{"compound": "Cd-Zn compound Cd2Zn", "space_group": "Fm-3m", "method": "DFT (r2SCAN)", "shear elastic modulus [GPa]": 17, "modulus of elasticity in tension [GPa]": 45}
{"compound": "Nb-Pt-Ga compound NbPtGa", "space_group": "F-43m", "system": "+1% [001] uniaxial strain", "method": "PBEsol on HSE06 bands + SOC", "direction-averaged hole drift mobility at 300 K [cm2/V·s]": 1144, "hole mobility along the stress direction at 300 K [cm2/V·s]": 730.5, "average hole mobility perpendicular to the stress at 300 K [cm2/V·s]": 1351}
{"compound": "o-HfO2", "space_group": "Pca21", "system": "(La_Hf + Y_Hf) complex", "method": "PBE0", "E_bind (isolated defects minus complex) for La_Hf^{×} + Y_Hf^{×} -> (La_Hf–Y_Hf)^{×} [eV]": 0.75, "E_bind (isolated defects minus complex) for La_Hf′ + Y_Hf′ -> (La_Hf–Y_Hf)′′ [eV]": -0.12}
{"compound": "Cs2InCl5 (cesium indium chloride)", "space_group": "P4/mmm", "method": "DFT (r2SCAN)", "calculated VBM–CBM gap [eV]": 3.50}
{"compound": "Ti3Sb (titanium antimonide)", "space_group": "I4/mcm", "method": "DFT (r2SCAN)", "remark": "metallic, and in good metals electrons carry most of the heat", "K/μ": 1.85, "longitudinal wave speed cL [km s⁻¹]": 5.68, "speed of sound (transverse waves) [km s⁻¹]": 3.18, "Debye velocity [km s⁻¹]": 3.54, "characteristic Debye temperature Θ [K]": 401, "glass limit of κ_lat [W/mK]": 0.97, "experiment": "Ti3Sb (Pm-3n): Debye temperature 251 K (polycrystal, calorimetric, T³ term of the low-temperature heat capacity)"}
{"compound": "CaNiRhP2", "space_group": "I-4m2", "method": "DFT (r2SCAN)", "ωp [eV]": 3.48, "rms Fermi velocity ⟨v_F²⟩^(1/2) [×10⁵ m/s]": 3.70, "bulk resistivity × electron mean free path [×10⁻¹⁶ Ω m²]": 17.9, "minimum plasma energy ħω_p [eV]": 2.68, "plasma frequency along the direction where it is highest [eV]": 4.69, "product of resistivity and electron mean free path along the most favourable axis [×10⁻¹⁶ Ω m²]": 10.9}
{"compound": "Si(111) covered by Sn", "method": "DFT (r2SCAN)", "interfacial energy per unit area (γ_int) [J/m^2]": 0.486}
{"compound": "Sr2TaVO6 (strontium tantalum vanadium oxide)", "space_group": "I4/mmm", "method": "r2SCAN+U", "mass density [g cm⁻³]": 6.68}
{"compound": "Na2Mn(SO4)2·2H2O", "space_group": "P21/c", "method": "r2SCAN+U", "distance to the convex hull [meV/atom]": 0.0, "mass density [g cm⁻³]": 2.77, "experiment": "density 2.752 g/cm³ (X-ray density)"}
{"compound": "Ag3Cl2F6Pu", "space_group": "C2/m", "method": "r2SCAN+U", "size of the spin moment per plutonium atom with spin-orbit interaction included [μ_B]": 2.64, "net spin moment with SOC [μB per formula unit]": 2.85}
{"compound": "SiTe4Y5", "space_group": "I4/m", "method": "r2SCAN+rVV10", "Y 4d projected DOS at the Fermi level (states/eV per Y atom)": 0.81, "Si 3p projected DOS at the Fermi level (states/eV per Si atom)": 0.083, "Te 5s projected DOS at the Fermi level (states/eV per Te atom)": 0.005, "Te 5p projected DOS at the Fermi level (states/eV per Te atom)": 0.076}
{"compound": "Ca2Pt4Sn3", "space_group": "Cmce", "method": "DFT (r2SCAN)", "interband imaginary permittivity ε″ at 3 eV": 9.7, "interband imaginary permittivity ε″ at 5 eV": 7.2}
{"compound": "melt-quenched amorphous O-Ti (33.3 at.% Ti, balance O)", "system": "Pt_i", "method": "hybrid DFT (HSE06)", "remark": "this method missed its lab check; a learned potential made the glass", "σ of the vertical level E − EV over sites, q = +3 → +2 [eV]": 0.44, "σ of the vertical level E − EV over sites, q = +2 → +3 [eV]": 0.23, "σ of the vertical level E − EV over sites, q = +1 → +2 [eV]": 0.58, "σ of the vertical level E − EV over sites, q = 0 → +1 [eV]": 0.40}
{"compound": "Pd-Pt-Zn compound Pd2PtZn", "space_group": "P4/mmm", "method": "DFT (r2SCAN)", "ρ × λ (worst axis) [×10⁻¹⁶ Ω m²]": 7.20}
{"compound": "ScNi4Sn", "space_group": "F-43m", "method": "DFT (r2SCAN)", "mean atomic volume [Å3/atom]": 13.3, "experiment": "volume 13.67 Å³/atom (diffraction)"}
{"compound": "melt-quenched amorphous B0.7Si0.3O1.65", "method": "r2SCAN+rVV10", "remark": "a learned potential made the glass; this method failed its lab check; its conductivities tend to be low", "thermal conductivity at 300 K from Allen-Feldman theory [W/mK]": 0.644, "Dth at 300 K [mm²/s]": 0.399}